Simulation summary

With GGA-PBEsol, we obtain for a (110) slab of CsKAgSb [Ama2, No. 40] (d<sub>slab</sub> = 5.1 Å) a surface energy γ of 0.35 J/m^2.
Calculations on a (001) slab of V<sub>3</sub>WCr [C2/m, No. 12] (d<sub>slab</sub> = 17.5 Å) with GGA-PBEsol yield a surface energy γ of 3.22 J/m^2.
Calculations on Sr4MnPdO8 [Cmmm] with r2SCAN+U yield a bare plasma frequency ω<sub>pl</sub> of 1.14 eV, an RMS Fermi velocity of 2.26 ×10⁵ m/s, an interconnect figure of merit ρλ of 136 ×10⁻¹⁶ Ω m², a minimum plasma frequency of 0.37 eV, a max. plasma freq. of 1.38 eV and a product of resistivity and electron mean free path along the most favourable axis of 105 ×10⁻¹⁶ Ω m².
With r²SCAN, we obtain for Ag<sub>3</sub>Sc<sub>3</sub>TiSe<sub>8</sub> [R-3m, No. 166] an electron effective mass m* of 1.60 m0.
With r2SCAN+D3(BJ), we obtain for PtSnTe<sub>3</sub>S [P3m1, No. 156] (under uniaxial strain of +1% in the [11-20] direction, other dimensions fixed) a lowest optical phonon frequency at Γ (imaginary shown as negative) of 26.81 cm⁻¹.
With r²SCAN, we obtain for La<sub>5</sub>Pt<sub>2</sub>Ag [I4/mcm, No. 140] a D(E<sub>F</sub>) with spin-orbit interaction of 0.97 per eV per atom.
Calculations on BaMg<sub>2</sub>NiIn [P4/mmm, No. 123] with r²SCAN yield a Ba 5d partial density of states at the Fermi level per eV per Ba atom of 0.56, a Ni 3d partial density of states at the Fermi level per eV per Ni atom of 0.35, an In 5s partial density of states at the Fermi level per eV per In atom of 0.009 and an In 5p partial density of states at the Fermi level per eV per In atom of 0.41.
Calculations on Y<sub>3</sub>Au<sub>4</sub>Ge<sub>2</sub>Si<sub>2</sub> [Immm, No. 71] with r²SCAN yield a Re(ε) at 633 nm of 8.9 and an imaginary part of the dielectric constant at a wavelength of 633 nm of 21.
Calculations on Ca<sub>6</sub>Al<sub>7</sub> [R-3m, No. 166] with r²SCAN yield a smallest aluminum–aluminum separation d<sub>min</sub> of 2.87 angstrom and a smallest calcium–calcium separation d<sub>min</sub> of 3.18 angstrom.
With r2SCAN+rVV10, we obtain for a (111) slab of LaAg<sub>2</sub>Bi<sub>2</sub> [Cmcm, No. 63] a work function Φ of 3.93 eV.
With r²SCAN, we obtain for Ga3AlSbAs3 [Pm] a direction-averaged hole mass m<sub>h</sub> (harmonic mean) of 0.150 m0, a highest Gamma-point phonon wavenumber of the calculated cell of 339.2 cm⁻¹ and a Ga<sub>3</sub>AlAs<sub>4</sub>–Ga<sub>3</sub>AlSb<sub>4</sub> mixing energy (Pm endmembers as reference) of 16.50 meV per atom.
Calculations on beta-GaS [P63/mmc] with r2SCAN+rVV10 yield a √⟨u²⟩ per Cartesian component for Ga at 298 K of 0.100 angstrom and a √⟨u²⟩ per Cartesian component for S at 298 K of 0.098 angstrom.
Calculations on a film of CuBSe<sub>2</sub>(101) on ScAl<sub>3</sub>N<sub>4</sub>(010) [wurtzite (11-20)] with r2SCAN+rVV10 yield an interfacial work of separation of 1.38 J/m^2, a shortest distance across the interface of 1.91 angstrom and an interface dipole potential step ΔV of 1.20 eV.
Calculations on Hf<sub>36</sub>Ni [P-3m1, No. 164] (without spin polarization) with r²SCAN yield a ρ of 13.11 g/cm3, a cohesive energy E<sub>c</sub> of 6.28 eV/atom and a density of states at the Fermi level of 0.869 per eV per atom.
With r²SCAN, we obtain for Ni<sub>4</sub>BiSb<sub>12</sub> [Im-3, No. 204] a lightness (L*) of 83, a CIE a* of 0.00, a CIELAB b* (+ yellow, − blue) of -1 and a CIELAB chroma C* of 1.
Calculations on ordered Cs<sub>0.5</sub>K<sub>0.5</sub>FeI<sub>4</sub> [C2/m, No. 12] with HSE yield a calculated bandgap energy of 2.18 eV.
With HSE, we obtain for Sb replacing Se (Sb<sub>Se</sub>) in ordered Mg<sub>0.5</sub>Cd<sub>0.5</sub>Se [P-4m2, No. 115] (1 in every 16 substituted) a calculated max. energy gap near E<sub>F</sub> of 0.820 eV, a calculated gap between the highest occupied and lowest unoccupied levels of 0.776 eV, a total magnetization of the cell of 1 μ_B and a maximum site-projected spin moment of 0.357 μ_B.
With r2SCAN+rVV10, we obtain for CaSbAs [Cmcm, No. 63] a Re(ε) at 633 nm of -8.0 and an imaginary part of the dielectric constant at a wavelength of 633 nm of 9.0.
With r2SCAN with HSE06 band edges, we obtain for interstitial H in Sr2InTaO6 [P21/c] (in the growth that favours it most) a formation energy with the Fermi level at midgap of 1.14 eV.
Calculations on CaMg<sub>2</sub>Bi<sub>2</sub> [P-3m1, No. 164] (r2SCAN+rVV10 optimized structure) with QSGW with the vertex yield a calculated minimum direct band gap of 1.45 eV.
With mBJ, we obtain for ZnO [P3m1, No. 156] a calculated lowest direct band-gap energy E<sub>dir</sub> of 2.530 eV. Measurements on ZnO (P63mc) find a band gap of 3.3 eV (298 K).
Calculations on Ti<sub>2</sub>ON<sub>2</sub> [P1, No. 1] with r²SCAN yield a hole effective mass at 5° from [101] of 0.75 m0, a hole effective mass at 15° from [110] of 2.6 m0 and a hole effective mass at 15° from [011] of 8.3 m0.
With r2SCAN+rVV10 with HSE06 band edges, we obtain for P42/nmc HfO2(100) on F-43m BN(110) a valence band offset E<sub>v</sub>(film) − E<sub>v</sub>(substrate) of -1.58 eV and a conduction band offset E<sub>c</sub>(film) − E<sub>c</sub>(substrate) of -1.07 eV.
Calculations on Mn<sub>5</sub>Sb(PO<sub>4</sub>)<sub>6</sub> [P1, No. 1] with r2SCAN+U yield a K/G of 2.76, a longitudinal speed of sound of 7.34 km/s, a speed of sound (transverse waves) of 3.63 km/s, an average sound speed v<sub>avg</sub> of 4.07 km/s, a θ<sub>Debye</sub> of 523 K and a lower limit of lattice thermal conductivity of 1.5 W/(m·K).
With r²SCAN, we obtain for CrGe [P213] (at 600 K) a 50% thermal conductivity accumulation frequency of 52 cm⁻¹ and a 90% thermal conductivity accumulation frequency of 125 cm⁻¹.
With optB88-vdW, we obtain for IrGa [Pnma, No. 62] an E<sub>f</sub> of -0.28 eV/atom. Experiment gives IrGa (Pm-3m) a formation enthalpy of -86.6 kJ/mol (298 K, direct synthesis calorimetry).
Calculations on ScRuGe [Pnma] with r²SCAN yield a N(E<sub>F</sub>) of 0.86 per eV per atom.
With r2SCAN+rVV10, we obtain for C15H7NO3S [P-1] an energy separation between the two highest valence bands of 0.07 eV.
Calculations on AsSeI [P2<sub>1</sub>/c, No. 14] (r2SCAN+rVV10 optimized structure) with PBEsol-1/2 yield a calculated bandgap energy of 2.14 eV.
With r²SCAN, we obtain for MgCd7Te8 [Cm] a cell length a of 8.020 angstrom, a b of 4.631 angstrom and a lattice parameter c of 30.33 angstrom.
Calculations on WTiSi3C5 [P3m1] (-1.6% uniaxial strain along [11-20]) with r²SCAN yield a lowest optical phonon frequency at Γ (imaginary shown as negative) of 74.24 cm⁻¹.
Calculations on a (110) slab of Cd<sub>2</sub>BeO<sub>3</sub> [Cmc2<sub>1</sub>, No. 36] (outermost layer CdBeO, subsurface O, from the bulk band edges) with HSE yield a VBM depth below vacuum of 6.44 eV.